Calculations on YAu5 [P6/mmm] (on the lattice of YZn5) with r²SCAN yield a density of states within about 0.2 eV of the Fermi level of 0.551 states/eV per atom, a Drude plasma energy (mean over directions) of 6.234 eV, a Drude plasma energy (in the basal plane) of 5.403 eV, a Drude plasma energy (along c) of 7.629 eV, a resistivity times mean free path, ρλ (mean over directions) of 9.228 10⁻¹⁶ Ω m² and a resistivity times mean free path, ρλ (in the basal plane) of 9.821 10⁻¹⁶ Ω m².
Calculations on Si on Al's site in SrAl2S4 [Fddd] (site 32h at 0.12 0.26 0.75) with r2SCAN with HSE06 band edges (remark: further charges may be stable) yield a zero phonon line (hole capture at charge -1) of 3.32 eV, a relaxation energy (hole capture at charge -1) of 1.79 eV, a mean phonon energy (hole capture at charge -1) of 25 meV, a lower bound on the Huang Rhys factor (hole capture at charge -1) of 72.3, a classical barrier to nonradiative capture (hole capture at charge -1) of 0.33 eV and an emission peak if radiative (hole capture at charge -1) of 1.53 eV.
With r²SCAN, we obtain for the barium neodymium gallium oxide BaNdGaO4 [P212121, orthorhombic] a highest phonon frequency of 709 cm-1, a highest longitudinal phonon frequency at gamma of 709 cm-1, a mean phonon frequency of 289 cm-1, a Debye temperature of the mean phonon frequency of 555 K, a widest phonon gap of 75 cm-1 and a zero point energy of 53.8 meV/atom.
Calculations on intermetallic LaAu2Ag2 [I4/mmm, tetragonal] with PET-OMat-S (machine-learned potential) yield an elastic constant C44 of 24.38 GPa and a Poisson's ratio (Hill average) of 0.422.
With r²SCAN, we obtain for the titanium niobium germanide Ti2Nb4Ge5 [Ibam, orthorhombic] a mean interband ε2 from 800 to 2500 nm of 38.
Calculations on intermetallic SrMg2PtGa [I4mm, tetragonal] with PET-OMAD-S (machine-learned potential) yield a formation energy of -0.55 eV per atom.
With r²SCAN, we obtain for Zr3Pd2Zn9 [Immm] a reflectance (450 nm) of 46 %, a reflectance (550 nm) of 54 %, a reflectance (633 nm) of 58 % and a reflectance (650 nm) of 59 %.
With r²SCAN, we obtain for Y2Ti4Al3N3 [C2/c] an elastic constant (C46) of 0.4 GPa.
Calculations on the yttrium nickel iridium silicide Y2Ni3IrSi4 [P-4m2, tetragonal] with r²SCAN yield a plasma frequency of 4.54 eV, a rms Fermi velocity of 5.19 ×10⁵ m/s, a resistivity times mean free path of 13.1 ×10⁻¹⁶ Ω m², a lowest plasma frequency of 3.77 eV, a highest plasma frequency of 4.87 eV and a resistivity times mean free path along best axis of 11.3 ×10⁻¹⁶ Ω m².
Calculations on the calcium silver nitride Ca4AgN [Cmcm, orthorhombic] with r2SCAN+rVV10 yield a field gradient Vzz (Ag) of 3.07 ×10²¹ V/m², a field gradient's asymmetry (Ag) of 0.28, a field gradient Vzz (N) of -0.25 ×10²¹ V/m², a field gradient's asymmetry (N) of 0.17, a quadrupole coupling size (N) of 0.121 MHz and a highest NQR line (N) of 0.096 MHz.
Calculations on intermetallic TaMn4Ru [F-43m, cubic] with r²SCAN yield a quadrupole coupling size (Mn) of 36.4 MHz, a highest NQR line (Mn) of 10.9 MHz, a field gradient Vzz (Ru) of 1.09 ×10²¹ V/m², a field gradient's asymmetry (Ru) of 0.20, a quadrupole coupling size (Ru) of 12.1 MHz and a highest NQR line (Ru) of 3.60 MHz.
With PBEsol, we obtain for the holmium scandium sulfide Ho3Sc2S7 [Cm, monoclinic] a bulk modulus of 90 GPa.
Calculations on Li2VO(SO4)2 [I4cm, tetragonal] with r2SCAN+U and HSE06 yield a highest polar longitudinal frequency of 1346 cm-1.
With r2SCAN+D3(BJ)-ATM, we obtain for Rb2K2SeS [Pmn21, orthorhombic] a hole mass (harmonic mean over directions) of 1.718 m_e and an energy of mixing from RbKS and RbKSe in the Pnma structure of 3.072 meV/atom.
With rev-vdW-DF2, we obtain for KNi2Se2 [I4/mmm] (at 12 GPa) a volume of 16.7 Å³ per atom. Experimentally, KNi2Se2 (I4/mmm) at ambient pressure has a volume of 20.49 Å³/atom (diffraction).
Calculations on the zinc thallium phosphide Zn4TlP3 [R-3m, rhombohedral] with r²SCAN yield a formation energy of -0.21 eV per atom.
With HSE06, we obtain for the Ga–Be complex (Ga_{Al}–Be_{Al}) in aluminum nitride a binding energy (positive if they attract) (Fermi level at the valence band's top) of 0.02 eV, a binding energy (positive if they attract) (Fermi level at mid-gap) of 0.03 eV, a binding energy (positive if they attract) (Fermi level at the conduction band's bottom) of 0.03 eV and a binding energy (positive if they attract) (between neutral defects) of 0.02 eV.
Calculations on the strontium magnesium silicide SrMgSi [Pnma, orthorhombic] with r²SCAN yield a percent change of axes for 1 percent of volume (a) of 0.28, a percent change of axes for 1 percent of volume (b) of 0.19 and a percent change of axes for 1 percent of volume (c) of 0.52.
Calculations on Zn2In3MnS8 [R-3m] with BLYP (remark: doubtful: it includes the strain energy of another functional's geometry) yield a formation energy of -0.57 eV per atom.
With r²SCAN, we obtain for the manganese iron germanide Mn2FeGe [F-43m, cubic] a nearest neighbours (Mn–Fe) of 2.56 Å, a nearest neighbours (Mn–Ge) of 2.56 Å and a nearest neighbours (Mn–Mn) of 2.56 Å.
Calculations on NbRh2 [Fd-3m] with r²SCAN (remark: without LO-TO splitting) yield a highest zone-center phonon frequency of 345 cm⁻¹.
Calculations on the holmium copper silicide HoCuSi [P63/mmc, hexagonal] with r²SCAN yield a colour CIELAB (L*) of 77, a colour CIELAB (a*) of 4, a colour CIELAB (b*) of 23 and a colour CIELAB (C*) of 24.
Calculations on a random substitutional alloy of (La0.875Gd0.125)2O3 [Ia-3, cubic] with r²SCAN yield a volume of 18.1 Å³ per atom.
With r2SCAN+rVV10 and r2SCAN, we obtain for orthorhombic GeS2 [Fdd2] (remark: signs depend on the cell's orientation) a piezoelectric strain coefficient (d15) of -1.3 pC/N, a piezoelectric strain coefficient (d24) of -8.7 pC/N, a piezoelectric strain coefficient (d31) of -2.1 pC/N, a piezoelectric strain coefficient (d32) of 1.1 pC/N and a piezoelectric strain coefficient (d33) of -1.4 pC/N.